Simulation summary

[DFT-r2SCAN] Ti₅In₂O₂ (Imma, No. 74): volume = 15.9 Å³ per atom
[DFT-PBEsol] Ca₄Au₃Zn (Pmm2, No. 25): volume = 24.7 Å³ per atom
[DFT-r2SCAN] KSc₃Cr₂O₈(OH)₆ (R-3m, No. 166): volume = 11.7 Å³ per atom
[SevenNet-l3i5 (machine-learned potential)] NbRh2Hg (I4/mmm), -1% biaxial strain in the (001) plane: volume = 16.5 Å³ per atom
[DFT-r2SCAN] Cs₂Mg₂W₃O₁₂ (P2₁3, No. 198): volume = 17.1 Å³ per atom [expt.: volume = 16.94 Å³/atom (296 K, diffraction)]
[DFT-r2SCAN] Ba₂Fe₃IrAs₄ (P4/nmm, No. 129): volume = 21.4 Å³ per atom
[DFT-r2SCAN] YCu (I4₁/amd, No. 141): volume = 21.7 Å³ per atom
[DFT-r2SCAN] Ba₂Hf₇O₁₆ (R-3, No. 148): volume = 12.9 Å³ per atom